DFT results

Within DFT (r2SCAN), Fe<sub>2</sub>GeS<sub>4</sub> (iron germanium sulfide) in Pnma is found to have a largest spin magnetic moment in an atom-centered sphere of 3.39 μB, an average spin splitting in the highest 1 eV of occupied states of 0.018 eV, a mean spin splitting ⟨ΔE<sub>s</sub>⟩ of the empty bands (lowest 1 eV) of 0.012 eV and a relative energy of the lowest-lying non-altermagnetic spin structure (lowest altermagnet taken as zero) of 8.0 meV per magnetic atom. Measurements on Fe2GeS4 (phase not stated) find an ordered moment of 3.98 μB (for Fe, 4.2 K, Fe I site).
CrPd2Ag in P4/mmm was studied in DFT (r2SCAN), where its largest spin magnetic moment in an atom-centered sphere equals 3.65 μB.
Within DFT (r2SCAN), URuB4 in Cmmm is found to have a largest spin magnetic moment in an atom-centered sphere of 1.53 μB.
Within r2SCAN+U, LiNiPO4 in Pnma is found to have a largest spin magnetic moment in an atom-centered sphere of 1.73 μB and a relative energy of the lowest-lying non-altermagnetic spin structure (lowest altermagnet taken as zero) of -3.0 meV per magnetic atom. When LiNiPO4 (Pnma) is measured, the ordered moment is 2.2 μB (olivine, for Ni).